Computed values

r2SCAN predicts that Co8V (I4/mmm) has a field gradient Vzz (V) of -0.78 ×10²¹ V/m², a field gradient's asymmetry (V) of 0.00, a quadrupole coupling size (V) of 0.975 MHz and a highest NQR line (V) of 0.209 MHz. r2SCAN+rVV10 gives BiK2RbI6 (R3) a field gradient Vzz (Rb) of 1.40 ×10²¹ V/m², a field gradient's asymmetry (Rb) of 0.00, a quadrupole coupling size (Rb) of 4.53 MHz, a highest NQR line (Rb) of 2.27 MHz, a field gradient Vzz (Bi) of -0.62 ×10²¹ V/m² and a field gradient's asymmetry (Bi) of 0.00. r2SCAN predicts that Ag6YLa2 (P6/mmm) has a field gradient Vzz (La) of 9.41 ×10²¹ V/m², a field gradient's asymmetry (La) of 0.00, a quadrupole coupling size (La) of 46.9 MHz, a highest NQR line (La) of 10.0 MHz, a field gradient Vzz (Y) of -0.90 ×10²¹ V/m² and a field gradient's asymmetry (Y) of 0.00. r2SCAN predicts that CoVP2 (Pmc2_1) has a field gradient Vzz (V) of -4.43 ×10²¹ V/m², a field gradient's asymmetry (V) of 0.78, a quadrupole coupling size (V) of 5.57 MHz, a highest NQR line (V) of 1.12 MHz, a field gradient Vzz (Co) of 3.05 ×10²¹ V/m² and a field gradient's asymmetry (Co) of 0.08. r2SCAN predicts that tetragonal NaNbO3 (P4/mbm) has a field gradient Vzz (Na) of 1.08 ×10²¹ V/m², a field gradient's asymmetry (Na) of 0.47, a quadrupole coupling size (Na) of 2.70 MHz, a highest NQR line (Na) of 1.40 MHz, a field gradient Vzz (Nb) of 0.35 ×10²¹ V/m² and a field gradient's asymmetry (Nb) of 0.00. When NaNbO3 (Pmc21) is measured, the quadrupole coupling is 2.1 MHz (for Na, for ²³Na, the larger of two sites, by nuclear magnetic resonance, on a sample made by solid-state synthesis) and the field gradient asymmetry is 0.7 (for Nb, give or take 0.1, by nuclear magnetic resonance). r2SCAN gives NbMnB4 (P6/mmm) a field gradient Vzz (Nb) of 4.75 ×10²¹ V/m², a field gradient's asymmetry (Nb) of 0.00, a quadrupole coupling size (Nb) of 36.7 MHz, a highest NQR line (Nb) of 6.12 MHz, a field gradient Vzz (Mn) of 2.15 ×10²¹ V/m² and a field gradient's asymmetry (Mn) of 0.00. r2SCAN gives AlAuNd (Pnma) a field gradient Vzz (Al) of 1.29 ×10²¹ V/m², a field gradient's asymmetry (Al) of 0.36, a quadrupole coupling size (Al) of 4.57 MHz and a highest NQR line (Al) of 1.34 MHz. r2SCAN gives ReBi2O6 (Aea2) a field gradient Vzz (Bi) of -37.6 ×10²¹ V/m², a field gradient's asymmetry (Bi) of 0.40, a quadrupole coupling size (Bi) of 383 MHz, a highest NQR line (Bi) of 63.1 MHz, a field gradient Vzz (Re) of -15.2 ×10²¹ V/m² and a field gradient's asymmetry (Re) of 0.40. r2SCAN gives Au5Li (Cmmm) a field gradient Vzz (Li) of 0.01 ×10²¹ V/m². r2SCAN gives Ga2CuNiCa (I-4m2) a field gradient Vzz (Ga) of 3.58 ×10²¹ V/m², a field gradient's asymmetry (Ga) of 0.67, a quadrupole coupling size (Ga) of 14.8 MHz and a highest NQR line (Ga) of 7.94 MHz. r2SCAN+rVV10 predicts that Sb (Cmce) has a field gradient Vzz (Sb) of -13.4 ×10²¹ V/m², a field gradient's asymmetry (Sb) of 0.00, a quadrupole coupling size (Sb) of 176 MHz and a highest NQR line (Sb) of 52.9 MHz. Experiment gives Sb (R-3m) a quadrupole coupling of 71.613 MHz (for Sb, for ¹²¹Sb, at 298 K, by nuclear quadrupole resonance, on a polycrystal) and an NQR frequency of 21.51 MHz (for Sb, for ¹²¹Sb, at room temperature, by pulsed nuclear quadrupole resonance, on a powder). r2SCAN predicts that HfZnAl4 (Cmmm) has a field gradient Vzz (Hf) of -0.59 ×10²¹ V/m², a field gradient's asymmetry (Hf) of 0.35, a quadrupole coupling size (Hf) of 48.1 MHz, a highest NQR line (Hf) of 10.2 MHz, a field gradient Vzz (Zn) of 5.72 ×10²¹ V/m² and a field gradient's asymmetry (Zn) of 0.15.